Simulation summary

Crystal  Space group  Case  Theory  Remark  Result  observed
Y₆TeSe₃S₂  C2/m  -  DFT (r2SCAN)  -  Im ε_inter at ħω = 0.5 eV 67; Im ε_inter at ħω = 0.75 eV 32; Im ε_inter at ħω = 1 eV 24; Im ε_inter at ħω = 1.25 eV 16; Im ε_inter at ħω = 1.5 eV 8.7; Im ε_inter at ħω = 2 eV 5.0  -
IrTbSi  Pnma  -  DFT (r2SCAN)  -  Tb 5d orbital occupancy per atom 2.3; centroid of the occupied Tb 5d PDOS (EF = 0) -2.88 eV; Ir 5d orbital occupancy per atom 8.0; centroid of the occupied Ir 5d PDOS (EF = 0) -3.20 eV; Si 3p orbital occupancy per atom 2.8; centroid of the occupied Si 3p PDOS (EF = 0) -3.69 eV  -
PtZr₆Sb₂  P-62m  -  DFT (r2SCAN)  -  zirconium 4d density of states at the Fermi energy per eV per zirconium atom 0.83; platinum 5d density of states at the Fermi energy per eV per platinum atom 0.17; antimony 5s density of states at the Fermi energy per eV per antimony atom 0.006; antimony 5p density of states at the Fermi energy per eV per antimony atom 0.061  -
AuNa₃O₃  P4₂/mnm  -  DFT (r2SCAN)  -  mean atoms-in-molecules (AIM) charge on Na 0.86 e; mean atoms-in-molecules (AIM) charge on Au 0.90 e; mean atoms-in-molecules (AIM) charge on O -1.16 e  -
C₁₄H₁₂Cl₂N₂O₂Os  C2/c  -  r2SCAN + spin-orbit coupling  -  r2SCAN+SOC band gap 2.24 eV  -
Cd3HgSSeTe2  Amm2  -  DFT-PBEsol  -  arithmetic mean of the Voigt and Reuss shear moduli 13.76 GPa; Young's modulus (Voigt–Reuss–Hill average) 37.61 GPa; highest zone-center phonon frequency of the computed cell 248.6 1/cm; ΔH_mix relative to Hg₄SSeTe₂ (Amm2) and Cd₄SSeTe₂ (Amm2) 6.528 meV atom⁻¹; Poisson's ratio (Voigt–Reuss–Hill average) 0.367; longitudinal wave velocity of the polycrystalline aggregate 3.251 km/s  -
Ga₂AgPtSr  P4/nmm  -  DFT (r2SCAN)  -  shear modulus 21.7 GPa; Young modulus 59.8 GPa; Poisson coefficient 0.38; ρ_calc 8.48 g cm⁻³; bulk modulus of elasticity 82.7 GPa; universal anisotropy index A^U 1.1  -
RuLi₂F₆  P4₂/mnm  at a temperature of 300 K  DFT (r2SCAN)  -  50% quantile of the κL-weighted phonon frequency distribution for a 100 nm grain size 78 1/cm; 90% quantile of the κL-weighted phonon frequency distribution for a 100 nm grain size 243 1/cm  -
Rb2ZnU3S8  R3m  -  r2SCAN+rVV10  -  in-plane (ab) hole effective mass 27 m_e  -
TiMoP₃O₁₂  R3c  -  r2SCAN+U  -  net magnetization 0.00 Bohr magnetons per atom  -
Mo₂VKO₈  C2/c  -  r2SCAN+U  -  computed minimum direct energy gap 1.31 eV  -
Mg₃BN₃  P4/mmm  -  DFT (r2SCAN)  doubtful  average high-frequency dielectric constant 4.652; long-wavelength index of refraction (isotropic average) 2.157  -
MoFeNaO₅  P3m1  -  r2SCAN+U  -  net magnetization 0.00 Bohr magnetons per atom  -
Y5Sn3  P63/mcm  -  vdW-DF2  -  enthalpy of formation -0.62 eV per atom  formation enthalpy -582.4 kJ/mol, or -0.7545 eV/atom (calorimetry)
YCe₂K₃S₆  C2/m  -  r2SCAN+rVV10 shifted to the HSE06 gap  -  RI (λ = 589 nm, ⊥ ab plane) 1.98; refractive index along the a axis at 589 nm 2.10; refractive index nb at 589 nm 2.10  -
AgF₂  P2₁/c  +1% equibiaxial strain in (001)  AM05  -  electronic density of states near the Fermi level (within about 0.2 eV) 0.445 states/eV per atom  -